According to PET-OMAD-S (machine-learned potential), rock-salt KCl (space group Fm-3m) has a mean linear thermal expansion coefficient at 300 K of 39.91 10⁻⁶/K, a mean Grüneisen parameter at 300 K of 1.623, a heat capacity at constant pressure at 300 K of 51.46 J/(mol K) and an entropy at 298.15 K of 84.16 J/(mol K). Experimentally, KCl (Fm-3m) has a linear thermal expansion coefficient of 36.9 10⁻⁶/K (cubic, single crystal, temperature range uncertain), a Grüneisen parameter of 1.39, a heat capacity of 51.3 J/(mol K) (298 K) and a standard entropy of 82.59 J/(mol K) (sylvite, 298 K).
At the PET-OMAD-S (machine-learned potential) level, NiBe (space group Pm-3m) shows a mean linear thermal expansion coefficient at 300 K of 10.66 10⁻⁶/K, a mean Grüneisen parameter at 300 K of 1.515, a heat capacity at constant pressure at 300 K of 39.66 J/(mol K) and an entropy at 298.15 K of 36.26 J/(mol K).
At the PBEsol level, fcc Ag shows a mean linear thermal expansion coefficient at 300 K of 16.37 10⁻⁶/K, a mean Grüneisen parameter at 300 K of 2.443, a heat capacity at constant pressure at 300 K of 25.28 J/(mol K) and an entropy at 298.15 K of 41.02 J/(mol K). Measurements on Ag (Fm-3m) find a linear thermal expansion coefficient of 18.9 10⁻⁶/K (298 K, CRC Handbook value), a Grüneisen parameter of 2.4 (300 K, nominal value), a heat capacity of 25.2 J/(mol K) (293 K, purest) and a standard entropy of 42.55 J/(mol K) (native silver, 298 K).
According to PBE, B1 RbH (remark: doubtful) has a mean linear thermal expansion coefficient at 300 K of 42.75 10⁻⁶/K, a mean Grüneisen parameter at 300 K of 1.222, a heat capacity at constant pressure at 300 K of 41.78 J/(mol K) and an entropy at 298.15 K of 64.68 J/(mol K).
At the PET-OMAD-S (machine-learned potential) level, rock-salt KBr (space group Fm-3m) shows a mean linear thermal expansion coefficient at 300 K of 42.52 10⁻⁶/K, a mean Grüneisen parameter at 300 K of 1.641, a heat capacity at constant pressure at 300 K of 52.18 J/(mol K) and an entropy at 298.15 K of 97.70 J/(mol K). In experiments on it, the linear thermal expansion coefficient is 43 10⁻⁶/K (293 to 333 K), the Grüneisen parameter is 1.5 (NaCl structure, from thermal data), the heat capacity is 51.8 J/(mol K) (273 K) and the standard entropy is 95.9 J/(mol K) (298 K).
At the PBEsol level, thortveitite-type Sc2Si2O7 shows a mean linear thermal expansion coefficient at 300 K of 1.958 10⁻⁶/K, a mean Grüneisen parameter at 300 K of 0.398, a heat capacity at constant pressure at 300 K of 185.0 J/(mol K) and an entropy at 298.15 K of 165.1 J/(mol K). Measurements on it find a linear thermal expansion coefficient of 5.37 10⁻⁶/K (ceramic, 298 to 1723 K).
At the PET-OMAD-S (machine-learned potential) level, body-centered cubic Sr shows a mean linear thermal expansion coefficient at 300 K of 32.02 10⁻⁶/K, a mean Grüneisen parameter at 300 K of 1.391, a heat capacity at constant pressure at 300 K of 25.66 J/(mol K) and an entropy at 298.15 K of 52.91 J/(mol K). Measurements on Sr (Fm-3m) find a Grüneisen parameter of 0.93. Measurements on Sr (fcc, Fm-3m) find a linear thermal expansion coefficient of 23 10⁻⁶/K (293 K) and a standard entropy of 52.3 J/(mol K) (298 K, uncertain). Measurements on Sr (α, Fm-3m) find a heat capacity of 26.4 J/(mol K) (300 K).
According to PBEsol, CsCl-type IrAl has a mean linear thermal expansion coefficient at 300 K of 7.735 10⁻⁶/K, a mean Grüneisen parameter at 300 K of 2.063, a heat capacity at constant pressure at 300 K of 45.50 J/(mol K) and an entropy at 298.15 K of 54.82 J/(mol K).
According to PET-OMAD-S (machine-learned potential), Ga4SbN3 (space group P-43m) has a mean linear thermal expansion coefficient at 300 K of 7.042 10⁻⁶/K, a mean Grüneisen parameter at 300 K of 1.062, a heat capacity at constant pressure at 300 K of 169.04 J/(mol K) and an entropy at 298.15 K of 197.52 J/(mol K).
At the PBEsol level, B2 LaTl shows a mean linear thermal expansion coefficient at 300 K of 13.38 10⁻⁶/K, a mean Grüneisen parameter at 300 K of 1.569, a heat capacity at constant pressure at 300 K of 51.42 J/(mol K) and an entropy at 298.15 K of 110.90 J/(mol K).
At the PBEsol level, rocksalt TaC (space group Fm-3m) (at 5 GPa) shows a mean linear thermal expansion coefficient at 300 K of 4.870 10⁻⁶/K, a mean Grüneisen parameter at 300 K of 1.910, a heat capacity at constant pressure at 300 K of 36.82 J/(mol K) and an entropy at 298.15 K of 40.46 J/(mol K). Measurements on TaC (Fm-3m) at ambient pressure find a heat capacity of 36.8 J/(mol K) (298.15 K) and a standard entropy of 10.1 cal/(mol K) (298 K). Measurements on TaC (fcc, Fm-3m) at ambient pressure find a linear thermal expansion coefficient of 6.3 10⁻⁶/K.
At the PET-OMAD-S (machine-learned potential) level, Pb4SeS3 (space group Pm-3m) shows a mean linear thermal expansion coefficient at 300 K of 26.20 10⁻⁶/K, a mean Grüneisen parameter at 300 K of 2.720, a heat capacity at constant pressure at 300 K of 207.28 J/(mol K) and an entropy at 298.15 K of 385.44 J/(mol K).
At the PBEsol level, B2 TiOs (space group Pm-3m) shows a mean linear thermal expansion coefficient at 300 K of 5.551 10⁻⁶/K, a mean Grüneisen parameter at 300 K of 1.709, a heat capacity at constant pressure at 300 K of 46.02 J/(mol K) and an entropy at 298.15 K of 55.02 J/(mol K).
According to PBEsol, Ba2NBr (space group C2/m) has a mean linear thermal expansion coefficient at 300 K of 16.66 10⁻⁶/K, a mean Grüneisen parameter at 300 K of 1.527, a heat capacity at constant pressure at 300 K of 98.44 J/(mol K) and an entropy at 298.15 K of 176.16 J/(mol K).
According to PBEsol, Zn4S3O (space group P-43m) has a mean linear thermal expansion coefficient at 300 K of 6.562 10⁻⁶/K, a mean Grüneisen parameter at 300 K of 0.833, a heat capacity at constant pressure at 300 K of 177.60 J/(mol K) and an entropy at 298.15 K of 224.24 J/(mol K).
According to PET-OMAD-S (machine-learned potential), Zn3CdS4 (space group P-43m) has a mean linear thermal expansion coefficient at 300 K of 5.989 10⁻⁶/K, a mean Grüneisen parameter at 300 K of 0.699, a heat capacity at constant pressure at 300 K of 182.24 J/(mol K) and an entropy at 298.15 K of 248.64 J/(mol K).
According to PBEsol, SrCa (space group P4/mmm) has a mean linear thermal expansion coefficient at 300 K of 21.17 10⁻⁶/K, a mean Grüneisen parameter at 300 K of 1.021, a heat capacity at constant pressure at 300 K of 51.76 J/(mol K) and an entropy at 298.15 K of 96.86 J/(mol K).
According to PBEsol, Hf3Ti (space group Pm-3m) has a mean linear thermal expansion coefficient at 300 K of 8.016 10⁻⁶/K, a mean Grüneisen parameter at 300 K of 1.264, a heat capacity at constant pressure at 300 K of 102.76 J/(mol K) and an entropy at 298.15 K of 180.56 J/(mol K).
At the PBEsol level, BaSrCd4As4 (space group C2/m) shows a mean linear thermal expansion coefficient at 300 K of 14.27 10⁻⁶/K, a mean Grüneisen parameter at 300 K of 1.440, a heat capacity at constant pressure at 300 K of 246.8 J/(mol K) and an entropy at 298.15 K of 426.3 J/(mol K).
According to PET-OMAD-S (machine-learned potential), B2 LiAg has a mean linear thermal expansion coefficient at 300 K of 34.05 10⁻⁶/K, a mean Grüneisen parameter at 300 K of 1.992, a heat capacity at constant pressure at 300 K of 47.16 J/(mol K) and an entropy at 298.15 K of 67.10 J/(mol K).
According to PBE, rocksalt MgS (space group Fm-3m) has a mean linear thermal expansion coefficient at 300 K of 16.32 10⁻⁶/K, a mean Grüneisen parameter at 300 K of 1.724, a heat capacity at constant pressure at 300 K of 46.48 J/(mol K) and an entropy at 298.15 K of 51.94 J/(mol K). When it is measured, the linear thermal expansion coefficient is 14.6 10⁻⁶/K (cubic), the heat capacity is 45.6 J/(mol K) (298 K) and the standard entropy is 50.3 J/(mol K) (cubic, 298 K).
At the PET-OMAD-S (machine-learned potential) level, W (space group Im-3m) shows a mean linear thermal expansion coefficient at 300 K of 5.193 10⁻⁶/K, a mean Grüneisen parameter at 300 K of 1.824, a heat capacity at constant pressure at 300 K of 24.00 J/(mol K) and an entropy at 298.15 K of 33.84 J/(mol K). In experiments on it, the linear thermal expansion coefficient is 4.5 10⁻⁶/K (298 K, CRC Handbook value), the Grüneisen parameter is 1.54 (293 K), the heat capacity is 24.27 J/(mol K) (bcc, 298.15 K) and the standard entropy is 33.47 J/(mol K) (298.15 K).
According to PBEsol, rocksalt NaH (remark: doubtful) has a mean linear thermal expansion coefficient at 300 K of 35.05 10⁻⁶/K, a mean Grüneisen parameter at 300 K of 1.227, a heat capacity at constant pressure at 300 K of 35.60 J/(mol K) and an entropy at 298.15 K of 38.08 J/(mol K). As measured, NaH (Fm-3m) has a linear thermal expansion coefficient of 64 10⁻⁶/K (295 K, quoted from Handbook of Physical Quantities), a heat capacity of 36 J/(mol K) (298 K) and a standard entropy of 40 J/(mol K) (298.15 K, evaluated compilation).
According to PET-OMAD-S (machine-learned potential), SnSi3C4 (space group P-43m) has a mean linear thermal expansion coefficient at 300 K of 2.554 10⁻⁶/K, a mean Grüneisen parameter at 300 K of 0.680, a heat capacity at constant pressure at 300 K of 120.80 J/(mol K) and an entropy at 298.15 K of 91.68 J/(mol K).
According to PBEsol, ZrSc3Ru4 (space group Im-3m) has a mean linear thermal expansion coefficient at 300 K of 8.083 10⁻⁶/K, a mean Grüneisen parameter at 300 K of 1.678, a heat capacity at constant pressure at 300 K of 192.40 J/(mol K) and an entropy at 298.15 K of 247.52 J/(mol K).
At the PET-OMAD-S (machine-learned potential) level, ScNi (space group Pm-3m) shows a mean linear thermal expansion coefficient at 300 K of 13.11 10⁻⁶/K, a mean Grüneisen parameter at 300 K of 1.689, a heat capacity at constant pressure at 300 K of 48.14 J/(mol K) and an entropy at 298.15 K of 68.56 J/(mol K).
At the PBE level, face-centered cubic Pd shows a mean linear thermal expansion coefficient at 300 K of 12.28 10⁻⁶/K, a mean Grüneisen parameter at 300 K of 2.258, a heat capacity at constant pressure at 300 K of 25.94 J/(mol K) and an entropy at 298.15 K of 38.09 J/(mol K). In the lab, it shows a linear thermal expansion coefficient of 11.7 10⁻⁶/K (annealed), a Grüneisen parameter of 2.18 (at normal volume (V/V0 = 1)), a heat capacity of 26 J/(mol K) (fcc, 298 K) and a standard entropy of 9.05 cal/(mol K) (298 K).
At the PET-OMAD-S (machine-learned potential) level, rocksalt ScN (space group Fm-3m) (at 1.5 GPa) shows a mean linear thermal expansion coefficient at 300 K of 7.971 10⁻⁶/K, a mean Grüneisen parameter at 300 K of 1.691, a heat capacity at constant pressure at 300 K of 37.64 J/(mol K) and an entropy at 298.15 K of 29.20 J/(mol K). In experiments on ScN (Fm-3m) at ambient pressure, the heat capacity is 37.1 J/(mol K) (298.15 K) and the standard entropy is 30 J/(mol K). In experiments on ScN (face-centred cubic, Fm-3m) at ambient pressure, the linear thermal expansion coefficient is 8.4 10⁻⁶/K (293 to 1343 K).
According to PBEsol, Sc4Se3S (space group Pm-3m) has a mean linear thermal expansion coefficient at 300 K of 14.85 10⁻⁶/K, a mean Grüneisen parameter at 300 K of 2.059, a heat capacity at constant pressure at 300 K of 195.12 J/(mol K) and an entropy at 298.15 K of 263.36 J/(mol K).
According to PET-OMAD-S (machine-learned potential), Be2ZnCu3 (space group P-3m1) has a mean linear thermal expansion coefficient at 300 K of 15.80 10⁻⁶/K, a mean Grüneisen parameter at 300 K of 1.836, a heat capacity at constant pressure at 300 K of 135.60 J/(mol K) and an entropy at 298.15 K of 168.66 J/(mol K).
At the PET-OMAD-S (machine-learned potential) level, HgAl2S4 (space group I-4) shows a mean linear thermal expansion coefficient at 300 K of 7.932 10⁻⁶/K, a mean Grüneisen parameter at 300 K of 0.575, a heat capacity at constant pressure at 300 K of 152.60 J/(mol K) and an entropy at 298.15 K of 204.33 J/(mol K).
At the PET-OMAD-S (machine-learned potential) level, α-Cr shows a mean linear thermal expansion coefficient at 300 K of 8.576 10⁻⁶/K, a mean Grüneisen parameter at 300 K of 1.916, a heat capacity at constant pressure at 300 K of 22.48 J/(mol K) and an entropy at 298.15 K of 22.98 J/(mol K). In experiments on it, the linear thermal expansion coefficient is 6.2 10⁻⁶/K (273 to 373 K), the Grüneisen parameter is 0.94 (bcc), the heat capacity is 23.4 J/(mol K) (298.15 K, evaluated compilation) and the standard entropy is 23.62 J/(mol K) (bcc, 298 K).